Q: What does DFT-r2SCAN give for GaSc3S2 (Immm, orthorhombic)?
A: The elastic modulus c44 is 47.0 GPa, the elastic modulus c55 is 94.0 GPa and the elastic modulus c66 is 43.5 GPa.

Task: estimate the r2SCAN+rVV10 with HSE06 band edges result for monoclinic bismuth diselenide (10-1) grown on tetragonal digallium pentatelluride (100).
Answer: valence band offset of BiSe2 with respect to Ga2Te5 0.149 eV and conduction band offset of BiSe2 with respect to Ga2Te5 -0.402 eV

Task: estimate the HSE06+BSE result for Ta2SrO6 (P4/mmm, tetragonal).
Answer: ground-state direct-exciton binding energy 0.434 eV, optical gap (lowest bright exciton) 3.740 eV and refractive index n at 589 nm with electron-hole interaction 2.284

Task: estimate the DFT-r2SCAN result for InAgSe2 (Fdd2, orthorhombic).
Answer: volume per atom 28.1 A^3/atom
In experiments on InAgSe2 (I-42d), the volume is 27.27 Å³/atom (diffraction).

Task: estimate the r2SCAN+U+rVV10 result for TiGa2I8 (C2/m, monoclinic).
Answer: mean-field estimate of the ordering temperature 27 K and paramagnetic Curie–Weiss temperature -27 K

Task: estimate the DFT-HSE06 result for a substitutional niobium impurity at the titanium site (Nb_Ti) in TiHfBa2O6 (P4mm, tetragonal) (remark: further charges may be stable).
Answer: transition level ε(1+/0) measured from the VBM 3.52 eV and transition level ε(1+/0) measured down from the CBM 0.54 eV

Task: estimate the DFT-r2SCAN result for RhAcPO (P4/nmm, tetragonal).
Answer: optical dielectric constant (real part, 633 nm) 11 and absorptive part ε2 of the complex permittivity for 633 nm light 5.0

Task: estimate the DFT-r2SCAN result for the (001) SnSr2 surface (Pnma, orthorhombic) (terminated by Sr over Sn, from the bulk band edges).
Answer: surface ionization energy 2.54 eV

Q: What does DFT-r2SCAN give for AlF3 (Im-3, cubic) (at T = 600 K)?
A: The third-order force as a percentage of the second-order force for classical thermal displacements is 19, the percentage contribution of four-phonon processes to the scattering of heat-carrying phonons is 13 and the percentage contribution of tunneling to thermal conductivity is 17.

Q: What does MACE-MPA-0 (machine-learned potential) give for CsAuS2O8 (P-1)?
A: The frequency of the lowest Γ-point optical mode (negative values denote imaginary frequencies) is 32.72 cm⁻¹.

Task: estimate the DFT-r2SCAN result for YCo2RhSi2 (Imma).
Answer: reflectance at 450 nm 44 %, reflectance at 550 nm 49 %, reflectance at 633 nm 52 % and reflectance at 650 nm 53 %

Q: What does PET-OMat-S (machine-learned potential) give for Nb3Si5C8 (P3m1, trigonal) (at p = 3 GPa)?
A: The volume per atom is 11.8 A^3/atom.

Q: What does DFT-r2SCAN give for the (110) Rh5FeSc2B2 surface (P4/mbm, tetragonal) (terminated by 2 Fe over ScRh2)?
A: The work function Φ is 3.79 eV.

Q: What does r2SCAN+rVV10 give for Sc4AsTe4 (C2/m, monoclinic)?
A: The Im ε_inter at ħω = 0.5 eV is 1.3, the Im ε_inter at ħω = 0.75 eV is 3.9, the Im ε_inter at ħω = 1 eV is 2.5, the Im ε_inter at ħω = 1.25 eV is 3.3, the Im ε_inter at ħω = 1.5 eV is 6.3 and the Im ε_inter at ħω = 2 eV is 10.

Task: estimate the r2SCAN+rVV10 result for Ga(010) on ZrO2(210) (polar orthorhombic hafnia structure).
Answer: interface distance d_int 1.85 angstrom

Q: What does r2SCAN with spin–orbit coupling give for conduction-band electrons in InTeO3Cl (P21/c, monoclinic)?
A: The Seebeck coefficient at 600 K and a carrier concentration of 1e+18 cm⁻³ is -690 μV K⁻¹, the Seebeck coefficient at 600 K and a carrier concentration of 1e+19 cm⁻³ is -492 μV K⁻¹, the Seebeck coefficient at 600 K and a carrier concentration of 1e+20 cm⁻³ is -300 μV K⁻¹ and the Seebeck coefficient at 600 K and a carrier concentration of 1e+21 cm⁻³ is -135 μV K⁻¹.